Calculated properties

crystal  space group  method  result  measured
LaMnSi2  Pnma  r²SCAN  largest spin magnetic moment in an atom-centered sphere 3.39 μB; average spin splitting within 1 eV below the valence band maximum 0.044 eV; average spin splitting in the lowest 1 eV of unoccupied states 0.052 eV; maximal spin polarization P of the charge current 6 %; energy of the lowest competing magnetic order relative to the lowest altermagnetic order 27 meV per magnetic atom  LaMnSi2 (Cmcm): ordered moment = 2.07 μB (for Mn, 2 K, neutron powder diffraction)
Ni6OF11  P1  r2SCAN+U  largest spin magnetic moment in an atom-centered sphere 1.79 μB  -
Cr5Rh6Sn  Immm  r²SCAN  largest spin magnetic moment in an atom-centered sphere 2.92 μB  -
PbCrReO6  P312  r2SCAN+U  largest spin magnetic moment in an atom-centered sphere 2.37 μB  -